First-principles data

* Ca3SSe2 (Immm), at 300 K: r²SCAN+rVV10 κ_lat 11 W/(m·K), lattice contribution to thermal conductivity in the isotopically pure limit 12 W/(m·K), phonon thermal conductivity for a grain size of 100 nm 6.6 W/(m·K), phonon thermal diffusivity 7.3 mm²/s, constant-volume volumetric heat capacity ρc_v 1.57 MJ/(m³ K), specific-heat-weighted anharmonic phonon linewidth in percent of frequency 0.80
* Cr2IO4P (P21/c), at 600 K: r²SCAN+U κL,a 1.4 W/(m·K), b-direction phonon thermal conductivity kph 1.3 W/(m·K), lattice part of the thermal conductivity along c 1.7 W/(m·K)
* FeHfRuSn (F-43m), at 600 K: r²SCAN κ_lat 8.8 W/(m·K), lattice contribution to thermal conductivity in the isotopically pure limit 9.2 W/(m·K), phonon thermal conductivity for a grain size of 100 nm 6.7 W/(m·K), phonon thermal diffusivity 3.4 mm²/s, constant-volume volumetric heat capacity ρc_v 2.59 MJ/(m³ K), specific-heat-weighted anharmonic phonon linewidth in percent of frequency 0.77
* CrO8P2Sn (P21/m), at 300 K: r²SCAN+U κL,a 4.5 W/(m·K), b-direction phonon thermal conductivity kph 4.6 W/(m·K), lattice part of the thermal conductivity along c 4.3 W/(m·K)
* CuAlZrS4 (Imma), at 300 K: r²SCAN κL,a 3.2 W/(m·K), b-direction phonon thermal conductivity kph 3.1 W/(m·K), lattice part of the thermal conductivity along c 2.5 W/(m·K)
* MnRuSe2 (P-4m2), at 600 K: r²SCAN+rVV10 (remark: metallic, and in good metals electrons carry most of the heat; the lattice part leaves out scattering by electrons, so may be too high) κL,a 6.0 W/(m·K), b-direction phonon thermal conductivity kph 6.0 W/(m·K), lattice part of the thermal conductivity along c 1.0 W/(m·K)
* V5Se4 (C2/m), at 600 K: r²SCAN (remark: metallic, and in good metals electrons carry most of the heat; the lattice part leaves out scattering by electrons, so may be too high) κ_lat 3.7 W/(m·K), lattice contribution to thermal conductivity in the isotopically pure limit 3.7 W/(m·K), phonon thermal conductivity for a grain size of 100 nm 2.8 W/(m·K), phonon thermal diffusivity 1.7 mm²/s, constant-volume volumetric heat capacity ρc_v 2.21 MJ/(m³ K), specific-heat-weighted anharmonic phonon linewidth in percent of frequency 1.5
* hafnon (HfO4Si), at 300 K: r²SCAN κ_lat 20 W/(m·K), lattice contribution to thermal conductivity in the isotopically pure limit 20 W/(m·K), phonon thermal conductivity for a grain size of 100 nm 11 W/(m·K), phonon thermal diffusivity 7.9 mm²/s, constant-volume volumetric heat capacity ρc_v 2.56 MJ/(m³ K), specific-heat-weighted anharmonic phonon linewidth in percent of frequency 1.0; vs expt.: thermal conductivity = 11 W/(m K) (polycrystal, 295 K)
* AsS4Y (P-1), at 300 K: r²SCAN+rVV10 κ_lat 2.5 W/(m·K), lattice contribution to thermal conductivity in the isotopically pure limit 2.5 W/(m·K), phonon thermal conductivity for a grain size of 100 nm 1.7 W/(m·K), phonon thermal diffusivity 1.6 mm²/s, constant-volume volumetric heat capacity ρc_v 1.51 MJ/(m³ K), specific-heat-weighted anharmonic phonon linewidth in percent of frequency 1.7
* Al2MgTe4 (I-4), at 300 K: r²SCAN+rVV10 κL,a 4.6 W/(m·K), b-direction phonon thermal conductivity kph 4.6 W/(m·K), lattice part of the thermal conductivity along c 6.0 W/(m·K)
* B4NiO10Y2 (P21/c), at 600 K: r²SCAN+U κ_lat 6.2 W/(m·K), lattice contribution to thermal conductivity in the isotopically pure limit 6.3 W/(m·K), phonon thermal conductivity for a grain size of 100 nm 4.7 W/(m·K), phonon thermal diffusivity 1.6 mm²/s, constant-volume volumetric heat capacity ρc_v 3.88 MJ/(m³ K), specific-heat-weighted anharmonic phonon linewidth in percent of frequency 2.1
* MgHgSe2 (P-4m2), at 300 K: r²SCAN+rVV10 κL,a 1.4 W/(m·K), b-direction phonon thermal conductivity kph 1.4 W/(m·K), lattice part of the thermal conductivity along c 0.85 W/(m·K)
* Ca2N2Pt (I4/mmm), at 300 K: r²SCAN κ_lat 9.7 W/(m·K), lattice contribution to thermal conductivity in the isotopically pure limit 9.8 W/(m·K), phonon thermal conductivity for a grain size of 100 nm 5.5 W/(m·K), phonon thermal diffusivity 4.5 mm²/s, constant-volume volumetric heat capacity ρc_v 2.17 MJ/(m³ K), specific-heat-weighted anharmonic phonon linewidth in percent of frequency 1.2
* Cu2CdGeSe2S2 (C2), at 300 K: r²SCAN κ_lat 3.7 W/(m·K), lattice contribution to thermal conductivity in the isotopically pure limit 3.7 W/(m·K), phonon thermal conductivity for a grain size of 100 nm 1.7 W/(m·K), phonon thermal diffusivity 2.0 mm²/s, constant-volume volumetric heat capacity ρc_v 1.81 MJ/(m³ K), specific-heat-weighted anharmonic phonon linewidth in percent of frequency 3.3
* melilite-type Eu2MgO7Si2, at 600 K: r²SCAN κL,a 1.6 W/(m·K), b-direction phonon thermal conductivity kph 1.6 W/(m·K), lattice part of the thermal conductivity along c 0.91 W/(m·K)
* Ca2OP2Sr2 (I4/mmm), at 300 K: r²SCAN κ_lat 4.1 W/(m·K), lattice contribution to thermal conductivity in the isotopically pure limit 4.1 W/(m·K), phonon thermal conductivity for a grain size of 100 nm 2.7 W/(m·K), phonon thermal diffusivity 2.6 mm²/s, constant-volume volumetric heat capacity ρc_v 1.61 MJ/(m³ K), specific-heat-weighted anharmonic phonon linewidth in percent of frequency 2.8